Computed values

Formula & Symmetry & System & Functional & Remark & V/N [Å³ per atom] & experimental value \\
\hline
AuInSb & #156 & - & OFR2 & doubtful: it relaxed to a cell whose proportions differ from the given one's by over 8% & 24.1 & - \\
Ag$_{2}$In$_{2}$GeSe$_{6}$ & #9 & - & HSE06+D3 & - & 25.1 & volume = 25.76 Å³/atom (diffraction) \\
TaNb2Co8Al & R3m & spins ferromagnetic & PBEsol & - & 12.0 & - \\
BaBiS$_{3}$ & #19 & - & r2SCAN+rVV10 & - & 27.4 & - \\
PdNi$_{2}$In & #119 & - & PBEsol & - & 13.6 & - \\
Cd$_{3}$ZnS$_{4}$ & #215 & - & PET-MAD-S 1.6 (machine-learned potential) & - & 23.8 & - \\
Sr$_{2}$MgTe$_{3}$ & #164 & P3m1-type order, 17% pairs of dissimilar atoms & r2SCAN & - & 33.7 & - \\
Bi$_{2}$Po$_{3}$ & #166 & - & r2SCAN+rVV10 & - & 36.8 & - \\